Calculated properties

## In2Se (space group Fmm2), at 1.5 GPa
DFT-PBEsol results
volume per atom: 25.0 Å3/atom

## ZnTe2O5 (space group Pbcn)
DFT (r2SCAN) results
modulus of rigidity: 32.1 GPa
E-modulus: 83.6 GPa
Poisson ratio: 0.30
calculated density: 5.68 g/cm³
bulk modulus of elasticity: 70.8 GPa
elastic anisotropy index Aᵁ: 0.26

## ScBaSb (space group I4/mmm)
r2SCAN+rVV10 results
avg. Bader vol. (Ba): 31.7 Å^3
avg. Bader vol. (Sc): 19.4 Å^3
avg. Bader vol. (Sb): 46.8 Å^3

## Pd8ZnIn2 (space group C2/m)
DFT (r2SCAN) results
N(EF): 0.35 per eV per atom

## InP, Zn incorporated on the In sublattice adjacent to Be incorporated on the In sublattice
hybrid DFT (HSE06) results
magnetic moment (q = -2): 0 Bohr magnetons

## MoZnSr2O6 (space group P21/c)
DFT (r2SCAN) results
formation energy from the elements: -2.59 eV per atom

## Ag2CaGe (space group Cm)
DFT (r2SCAN) results
wavelength of the reflectance dip: 510 nm
reflectance at the dip: 48 %

## B4PAsSb2 (space group R3m), uniaxial [11-20] strain of +1%
DFT (r2SCAN) results
lowest optical phonon frequency at Γ (imaginary shown as negative): 82.31 cm-1

## ErBiW2O9 (space group Pnma)
RPBE results
remark: 4f levels left out
computed band-gap energy: 3.00 eV

## Cu2HgSnTeSe3 (space group Cm)
r2SCAN with spin–orbit coupling results
remark: The undoped crystal's own electrons and holes change the coefficient by 10 μV/K or more up to 10²⁰ per cm³ at 300 K, up to 10²⁰ at 600 K and up to 10²⁰ at 900 K, and the second set's often at heavier doping and lower temperature too. Those values, of which some even have their sign reversed, hang on the overlap, and on giving electrons and holes the same relaxation time. r2SCAN can close a real gap
σ/τ (undoped, 300 K): 2.4 ×10¹⁸ per Ω m s
σ/τ (undoped, 600 K): 4.8 ×10¹⁸ per Ω m s
σ/τ (undoped, 900 K): 8.0 ×10¹⁸ per Ω m s

## Al6La4O15 (space group C2/c)
DFT (r2SCAN) results
Fröhlich coupling constant α for electrons: 3.05
Eb (electron polaron): 164 meV
polaron effective mass m*p (electron): 1.1 m_e
average longitudinal optical (LO) phonon energy: 52 meV

## Mo4YNa5O16 (space group I41/a)
r2SCAN with spin–orbit coupling results
SOC-induced valence-band spin splitting: 0.00 meV
valence-band spin-splitting coefficient α: 0.00 eV Å
spin splitting ΔCB: 0.00 meV
k-linear conduction-band spin-splitting coefficient: 0.00 eV Å

## Mg3SeS2 (space group Immm), electrons
HSE06 with spin–orbit coupling results
S at carrier concentration 1e+18 cm⁻³ and T = 600 K: -535 uV/K
S at carrier concentration 1e+19 cm⁻³ and T = 600 K: -339 uV/K
S at carrier concentration 1e+20 cm⁻³ and T = 600 K: -157 uV/K
S at carrier concentration 1e+21 cm⁻³ and T = 600 K: -44 uV/K

## CuNi5 (space group Cmmm)
DFT (r2SCAN) results
first-neighbor distance r(Ni–Ni): 2.44 Å
shortest Ni–Cu bond length: 2.47 Å

## Ba3YB3O9 (space group R-3)
hybrid DFT (HSE06) results
computed band-gap energy: 6.47 eV

## YPb2LiTe4 (space group P2/m)
r2SCAN+rVV10 results
shortest Li–Te bond length: 3.05 Å
shortest Y–Te bond length: 3.06 Å
shortest Pb–Te bond length: 3.22 Å

## In2Ag2SeSTe2 (space group P1)
DD-r2SCANH results
computed band-gap energy: 1.22 eV

## CoCr3 (space group Pm-3n), (111) face, 3 Cr termination above Co and, on the other side, Co termination above 3 Cr
DFT (r2SCAN) results
mean surface energy γ: 2.55 J/m^2
mean direction-averaged surface stress (tensile positive): -0.6 N/m

## PbZrO3(001) (Pbam) on an AlGaAs2(100) (P-4m2) [zincblende (110)] substrate
r2SCAN+rVV10 with HSE06 band edges results
VBO (PbZrO3 relative to AlGaAs2): -2.59 eV
CBO (PbZrO3 relative to AlGaAs2): -0.808 eV

## Ti8MgO6 (space group P2/m)
DFT (r2SCAN) results
calculated density: 4.59 g/cm³
energy relative to the most stable decomposition products: 74 meV/atom
cohesive energy Ec: 6.01 eV per atom
density of states at the Fermi energy: 0.24 per eV per atom

## orthorhombic YLaO3, (100) face, 2 O termination above LaO
DFT (r2SCAN) results
surface formation energy: 1.11 J/m^2

## defect stannite In2HgTe4
DFT (LDA) results
ε(0): 17.1
measured: static permittivity = 11.06 (defect stannite, single crystal, in the basal plane, 300 K, infrared reflectivity)

## Al4MgTe7 (space group C2), (001) face
DFT (r2SCAN) results
surface formation energy: 0.40 J/m^2

## IrAg (space group P2/m)
DFT (r2SCAN) results
calculated density: 15.93 g/cm³
energy relative to the most stable decomposition products: 36 meV/atom
cohesive energy Ec: 4.96 eV per atom
density of states at the Fermi energy: 0.59 per eV per atom

## BeCu3Te4 (space group I-42m)
r2SCAN+rVV10 results
net magnetization: 0.00 Bohr magnetons per atom

## pyrite-type PdSb2
DFT (r2SCAN) results
volume per atom: 23.1 Å3/atom
measured: volume = 22.45 Å³/atom (diffraction)

## 2H-WSe2 (space group P63/mmc), N incorporated on the Se sublattice
hybrid DFT (HSE06) results
remark: shallow levels aren't counted
upper limit of the stable charge-state range: 0 e
most negative thermodynamically stable charge state: -1 e

## WScN3 (space group R3c)
DFT (r2SCAN) results
electron eff. mass (ab plane): 0.59 m_e
electron effective mass along c: 0.93 m_e

## BiFeO3 (space group C2/c)
hybrid DFT (HSE06) results
largest sphere-integrated Fe moment magnitude: 3.99 Bohr magnetons
measured: BiFeO3 (R3c): ordered moment = 3.8 μB (for Fe, approximate)

## Al3Nd2Ge4 (space group Cmce)
DFT (r2SCAN) results
per-atom electron population of the occupied Nd(5d) states: 2.3
occupied Nd 5d band centre relative to EF: -3.21 eV
per-atom electron population of the occupied Al(3p) states: 1.9
occupied Al 3p band centre relative to EF: -5.03 eV
per-atom electron population of the occupied Ge(4s) states: 1.3
occupied Ge 4s band centre relative to EF: -8.82 eV

## CaBa2H6 (space group Fm-3m)
DFT-PBEsol results
computed band-gap energy: 1.94 eV

## SnMg4N4 (space group P-1)
DFT (r2SCAN) results
E_hull: 61 meV/atom
cohesive energy Ec: 3.92 eV per atom
calculated density: 3.98 g/cm³
SOC-corrected formation energy: -0.672 eV per atom